Q: What does a fit to the RPA's screening (on r2SCAN's bands) give for stannite Cu₂ZnSiTe₄?
A: The range-separation parameter of the model dielectric function is 1.19 Å⁻¹.

Q: What does r²SCAN give for Y2NiGa8 [P4/mmm]?
A: The incompressibility is 84 GPa.

Q: What does DFT-LDA give for Ge₇Si [P-43m, cubic]?
A: The empirical-model Hv is 8.603 GPa, the vL (polycrystal) is 5.421 km s⁻¹, the vt (polycrystal) is 3.318 km s⁻¹ and the Debye temperature (elastic) is 392.1 K.

As measured, ZnSiN2 (Pna21) has a refractive index of 2.179 (film, at 676.4 nm, in the basal plane, TE min guided mode, assumed to be n_x).
Q: What does G0W0+BSE give for zinc silicon nitride [I-42d, tetragonal] (external pressure of 5 GPa)?
A: The index of refraction n at a wavelength of 589 nm accounting for electron-hole attraction is 2.275.

Task: estimate the r²SCAN result for Y2Au3Zn [Fmmm].
Answer: yttrium 4d density of states at the Fermi energy per eV per yttrium atom 1.13, gold 5d density of states at the Fermi energy per eV per gold atom 0.062 and zinc 3d density of states at the Fermi energy per eV per zinc atom 0.007

Q: What does r²SCAN give for Ag₂Ga₂Sn [C2/m, monoclinic]?
A: The tin electric field gradient (Vzz) is -18.2 ×10²¹ V/m² and the EFG asymmetry (Sn) is 0.30.

Measurements on HfTiO4 (Pbcn) find a density of 7.21 g/cm³. Measurements on HfTiO4 (orthorhombic alpha-PbO2 type, disordered, Pbcn) find a formation enthalpy of -2034 kJ/mol (powder, 298 K, oxide-melt solution calorimetry with tabulated oxide enthalpies).
Q: What does r²SCAN give for hafnium titanate [I4₁/a, tetragonal]?
A: The energy above the convex hull is 19 meV/atom, the atomization energy per atom is 7.28 eV atom⁻¹, the mass per unit volume is 7.57 g/cm³ and the formation energy with SOC is -3.542 eV atom⁻¹.

Q: What does r²SCAN give for Ir₂ZrGe [Cmcm, orthorhombic]?
A: The C44 is 62.0 GPa, the C55 is 107 GPa and the C66 is 114 GPa.

Q: What does r²SCAN give for Pd₅Pt₅Cu₂ [C2/m, monoclinic]?
A: The density of states at the Fermi level is 1.27 per eV per atom.

Task: estimate the HSE result for substitutional bromine on the oxygen site in monoclinic hafnium oxide [P2₁/c, monoclinic] (Wyck. 4e, frac. coords [0.43, 0.17, 0.66]).
Answer: (1+/0) defect level above the top of the valence band 5.18 eV, donor ionization energy (1+/0) 0.54 eV, acceptor ionization energy (0/1-) 5.62 eV and (0/1-) defect level below the bottom of the conduction band 0.09 eV

Q: What does HSE give for yttrium titanium tantalate [P-31c, trigonal]?
A: The theoretical band gap Eg is 5.09 eV.

Task: estimate the r²SCAN result for MgAg₃Al₂ [P6₃/mmc, hexagonal].
Answer: modulus of elasticity in shear 19.9 GPa, elastic modulus (E) 55.2 GPa, Poisson's ratio (μ) 0.39, mass per unit volume 6.48 g/cm³, bulk modulus 76.4 GPa and universal elastic anisotropy (AU) 2.4

Task: estimate the r²SCAN result for CaCu₄ZnGa₂ [R-3m, rhombohedral].
Answer: spectral width of the indefinite-permittivity range 0.00 eV and average interband contribution to Im(ε) in the 800–2500 nm range 31

Task: estimate the HSE result for ruthenium in an interstitial position in tetragonal lead titanate (remark: further charges may be stable).
Answer: (4+/3+) defect level above the top of the valence band 0.60 eV, (4+/3+) defect level below the bottom of the conduction band 2.52 eV, (3+/2+) defect level above the top of the valence band 0.97 eV, (3+/2+) defect level below the bottom of the conduction band 2.15 eV, (2+/1+) defect level above the top of the valence band 1.39 eV and (2+/1+) defect level below the bottom of the conduction band 1.73 eV

Q: What does r2SCAN+rVV10 give for a (010) slab of TlSnPS₄ [Pna2₁, orthorhombic] (top layer Tl (out of TlPS), then S, S, PS (out of TlPS), Sn, S, S, Sn, TlPS, S, S, S, S, TlPS and Sn, from the bulk band edges)?
A: The surface IP is 4.98 eV.

As measured, ZnO (Fm-3m) has a bulk modulus of 191 GPa (powder, 300 K, X-ray P-V-T Birch-Murnaghan fit).
Task: estimate the GGA-PBEsol result for rock-salt ZnO [Fm-3m].
Answer: incompressibility 188 GPa